Simulation summary

With r²SCAN + SOC, we obtain for SrLaAgSe2S in Cmcm a ratio of electrical conductivity to relaxation time at 900 K without doping of 4e-05 ×10¹⁸ per Ω m s.

Calculations on NaK2TlBr4 in Cmmm with PBEsol yield a bulk modulus B0 of 18 GPa.

With r²SCAN+rVV10, we obtain for Pt (111)/tetragonal ZrO2 (101) (remark: this method failed a lab check: work of separation) a work of separation (WoS) of 1.37 J m-2.

Calculations on the (010) ZrCoGa2 surface in Cmcm (9.4 Å film) with PBEsol yield a work function φ of 3.72 eV.

With r2SCAN, we obtain for Sc3Cu3Ge2Si in P-62m a Ge 4p electron count per atom (filled states) of 3.5, an occupied Ge 4p band centre relative to EF of -2.99 eV, a Si 3p electron count per atom (filled states) of 3.6 and an occupied Si 3p band centre relative to EF of -3.33 eV.

Calculations on sodium peroxide in P-6m2 with PBEsol yield an ε(0) of 7.2.

With PBEsol, we obtain for iridium substituting for nickel in B2 nickel monoaluminide (1 in 16) a near-Fermi-level density of states (DOS, window half-width ≈ 0.4 eV) of 0.436 states/eV per atom.

Calculations on scheelite-type potassium periodate (at 300 K) with r2SCAN yield an a-axis lattice thermal conductivity of a single 100 nm grain of 1.1 W/m·K, a lattice thermal conductivity κL of an individual 100 nm crystallite along the b axis of 1.1 W/m·K and a single-grain lattice thermal conductivity κl (c axis, 100 nm grain) of 1.1 W/m·K.

With r2SCAN, we obtain for K2Na6PdGa in P4/nmm a hyperbolic bandwidth of 0.00 eV, a C* (CIE L*C*h) of 4, a L* value of 92, an a* of 0.00, a b* color value (+ yellow, − blue) of 4 and a lowest of the three principal plasma energies of 3.64 eV.

Calculations on Cs2HgIn2Br6 in P-1 with r²SCAN+rVV10 yield an absolute value of the nuclear quadrupole coupling constant of indium of 305 MHz and an In NQR frequency ν_NQR (highest line) of 50.8 MHz.

With HSE06@PBE, we obtain for Na4SrTe2F2 in P4/mmm (at 1 GPa) a computed minimum direct band gap of 1.283 eV.

With r2SCAN, we obtain for NiPt5 in Cmmm an rms displacement of Ni along the a axis at 298 K of 0.078 angstrom, an rms displacement of Ni along the b axis at 298 K of 0.078 angstrom, a root-mean-square displacement of nickel along the c axis at 298 K of 0.082 angstrom, an rms displacement of Pt along the a axis at 298 K of 0.070 angstrom, an rms displacement of Pt along the b axis at 298 K of 0.069 angstrom and a root-mean-square displacement of platinum along the c axis at 298 K of 0.069 angstrom.

Calculations on Ru3AlCo3 in R3m with r2SCAN (remark: not the ground state; doubtful) yield a formation energy per atom of 0.05 eV/atom.

Calculations on Sr2NbO4 in I4/mmm (at 20 GPa) with PBEsol+DMFT yield a largest local d moment surviving at long times in the paramagnet of 0.326 μ_B, a maximum instantaneous local moment of a d shell of 1.484 μ_B and a mass enhancement m*/m of 1.345.

With r2SCAN, we obtain for V7As4 in C2/m a V 3d contribution to N(EF) in states per eV per V atom of 0.92, an As 4s contribution to N(EF) in states per eV per As atom of 0.011 and an As 4p contribution to N(EF) in states per eV per As atom of 0.086.

Calculations on PdCu2 in C2/m (at 16 GPa) with r2SCAN yield a computed band gap of 0.00 eV.

Calculations on AuCu3-type YIn3 in Pm-3m with r2SCAN yield an unscreened Drude plasma energy of 6.44 eV, a lowest plasmon energy of 12.20 eV, a −Re(ε)/Im(ε) at a wavelength of 633 nm of 0.54, a solar energy absorption of an opaque layer of 29 %, a visible transmittance T_vis at a film thickness of 10 nm of 17 % and a mean ε2 over 800–2500 nm (interband only, no Drude term) of 33.

Calculations on Tl(0001) on SrHfO3(001) (orthorhombic perovskite structure) with r²SCAN+rVV10 yield an equilibrium interfacial distance d0 of 2.37 angstrom.

With r²SCAN+rVV10, we obtain for MgMoN2 (10-10)/CuAlTe2 (103) a work of separation (WoS) of 1.25 J m-2, a minimum interfacial distance of 2.09 angstrom and a potential step due to the interface dipole of -1.85 eV.

Calculations on LaAuCd in P-62m with r2SCAN yield a density of states at the Fermi level with spin-orbit coupling of 0.75 per eV per atom.

Calculations on TlIn2GaF6 in R-3 with HSE06 yield a computed band gap of 3.42 eV.

Calculations on NaLiRaSnTe4 in I-4 with r2SCAN yield a formation energy per atom of -1.07 eV/atom.

Calculations on Tl2PdSnSe4 in I4/mcm with HSE06 yield a computed minimum vertical gap between the valence and conduction bands of 1.47 eV and a computed electronic band gap Eg with SOC included of 0.61 eV.

Calculations on indium vanadate in Cmcm with r2SCAN (remark: without LO-TO splitting) yield a top zone-centre optical mode of 943 cm-1. Measurements on it find a highest zone-centre phonon of 918 cm⁻¹ (Raman).